Computed values

[r2SCAN] Mg3MnN3 [P63/mmc]: energy separation to the next valence band of the same spin = 0.07 eV
[r2SCAN] Ba2Ru3O8 [C2/m]: mean net atomic charge of Ba from Bader analysis = 1.63 e, mean net atomic charge of Ru from Bader analysis = 1.80 e, mean net atomic charge of O from Bader analysis = -1.08 e
[MS-PBEl] Ca2ThS4 [Cmmm], -4.5% uniaxial strain along [001]: cell volume per atom = 27.8 A^3/atom
[r2SCAN] PdAu8Sn2 [Immm]: real permittivity ε′ at 633 nm = -13, imaginary part of the dielectric constant at a wavelength of 633 nm = 16
[r2SCAN+rVV10] Ag(111)/tetragonal zirconia-type ZrO2(101) (remark: this method failed a lab check: a work of adhesion's change between two substrates): interfacial work of separation = 0.67 J/m², work of adhesion (limited to the metal's work of cohesion) = 0.67 J/m², Young contact angle θY = 117 deg [expt.: Ag on ZrO2: work of adhesion = 0.43 J/m² (liquid metal)]
[r2SCAN with HSE06 band edges] Dy2O3 [P-3m1], Hf on Dy's site, in the growth that favours it most: formation energy ΔEf with the Fermi level at the center of the bandgap = -0.79 eV
[r2SCAN] ScCuB(100) slab [Cmcm], 3.4 Å film: near-Fermi-level density of states (DOS, window half-width ≈ 0.2 eV) = 0.974 states/eV per atom
[dielectric-dependent PBE0] amorphous Hf0.8Sc0.2O1.9 on 4H-SiC (remark: a learned potential made the glass): computed insulator band gap = 6.232 eV
[r2SCAN+rVV10] Rb2PbPdBr6 [Fm-3m]: Pd-site μ_spin magnitude (incl. SOC) = 0.91 μB
[r2SCAN] Ti2VGa [P42/mmc]: partial DOS of Ti 3d states at EF per eV and Ti atom = 1.36, partial DOS of V 3d states at EF per eV and V atom = 0.89, partial DOS of Ga 4s states at EF per eV and Ga atom = 0.017, partial DOS of Ga 4p states at EF per eV and Ga atom = 0.27
[r2SCAN] CaCu3Sn4O12 [Im-3], point defect Se(O), 1 in 24: lattice parameter a = 7.765 Å, mean dopant–neighbour distance over the 3 closest atoms = 2.348 Å, change in cell volume per atom = 3.962 %
[rev-vdW-DF2] NaBa2O [Cmme]: calculated density = 3.05 g/cm3, E_hull (compound itself excluded from the hull) = -10 meV per atom, electronic DOS g(EF) = 0.51 per eV per atom
[r2SCAN] BaSr15 [P4/mmm]: cell volume per atom = 57.9 A^3/atom
[r2SCAN] Mg2Rh2B [Cmmm]: electric field gradient Vzz at B = 1.78 ×10²¹ V/m², ηQ(B) = 0.24, absolute value of the nuclear quadrupole coupling constant of boron = 1.75 MHz, highest B NQR frequency = 0.883 MHz
[r2SCAN+rVV10] SnSe2 [R-3m]: cell volume per atom = 26.8 A^3/atom [expt.: SnSe2 (P-3m1): volume = 25.74 Å³/atom (diffraction)]
[r2SCAN] Y2Rh2In3 [C2/m], (31-1) surface, ending in Rh over Y: vacuum work function = 3.76 eV
[r2SCAN+rVV10] SrWO4(101) on a Ge(111) substrate, fit 3: interfacial work of separation = 0.471 J/m², minimum atom–atom distance between film and substrate = 1.97 Å, interface dipole = -1.46 eV
[PBEsol] V2MoIr9 [P4/mmm]: frequency of the lowest Γ-point optical mode (negative values denote imaginary frequencies) = 91.14 cm^-1
[r2SCAN] BaBeAsH [P4/nmm]: energy above the ground-state hull = 102 meV per atom, cohesive energy per atom = 3.49 eV atom⁻¹, calculated density = 4.77 g/cm3
[PBEsol] InGa3Sb3As7 [R3m]: near-Fermi-level density of states (DOS, window half-width ≈ 0.4 eV) = 0.287 states/eV per atom
[PBEsol] TiMo2Ru [I4/mmm]: frequency of the lowest Γ-point optical mode (negative values denote imaginary frequencies) = 139.2 cm^-1, phonon contribution to the basal-plane electrical resistivity at 300 K = 16.42 μΩ cm, c-axis electron-phonon resistivity at 300 K = 30.30 μΩ cm, EPC constant λ = 0.306, average distance an electron travels between collisions at 300 K = 10.04 nm
[r2SCAN] CaY2Ag6 [P6/mmm]: electric field gradient Vzz at Ca = 0.94 ×10²¹ V/m², ηQ(Ca) = 0.00, absolute value of the nuclear quadrupole coupling constant of calcium = 0.932 MHz, highest Ca NQR frequency = 0.200 MHz, electric field gradient Vzz at Y = -1.99 ×10²¹ V/m², ηQ(Y) = 0.00
[HSE06] PdSe2O5 [C2/c], point defect N(O), site 8f at 0.13 0.23 0.51: transition level ε(0/1-) measured from the VBM = 1.47 eV, transition level ε(0/1-) measured down from the CBM = 1.39 eV
[PBEsol] CdC2N2Se2 [C2/c] (remark: doubtful): orientationally averaged effective hole mass (harmonic average) = 1.256 mₑ
[r2SCAN+rVV10] Zr3AsTe3 [P3m1]: elastic shear modulus = 24 GPa, E-modulus = 62 GPa
[r2SCAN] IrSiO4 [P1], no spin: calculated density = 6.98 g/cm3, cohesive energy per atom = 5.78 eV atom⁻¹, electronic DOS g(EF) = 0.255 per eV per atom
[HSE06] SrNi4O8 [R-3m]: computed smallest direct gap = 1.71 eV, calculated density = 4.54 g/cm3, E_hull (compound itself excluded from the hull) = 99 meV per atom
[PET-OMat-S (machine-learned potential)] Zr4AuZn3 [P4/mmm]: frequency of the lowest Γ-point optical mode (negative values denote imaginary frequencies) = 53.47 cm^-1
[PBEsol] anti-CdCl2-type Y2C, +0.75% biaxial strain in the (10-10) plane: computed VBM–CBM gap = 0.00 eV [expt.: unstrained Y2C (R-3m): band gap = 0 eV (metallic, no gap)]
[r2SCAN] Ba3Mg8Zn3 [Immm]: unscreened intraband plasma energy = 3.14 eV, smallest eigenvalue of the unscreened plasma frequency tensor = 3.02 eV, lowest plasmon energy = 9.54 eV, Q_LSP (−ε′/ε″) at 633 nm = 0.77, total solar absorptance of an opaque surface = 32 %, visible light transmission (VLT) through a 10 nm film = 33 %
[r2SCAN+rVV10] a-Si0.85Al0.09Sr0.06O1.895 (remark: a learned potential made the glass; this method failed its lab check; its conductivities tend to be low): 600 K thermal conductivity by the Allen-Feldman (AF) method = 1.09 W/m·K
[PBEsol] Ga3AlN2As2 [Pm]: computed VBM–CBM gap = 0.00 eV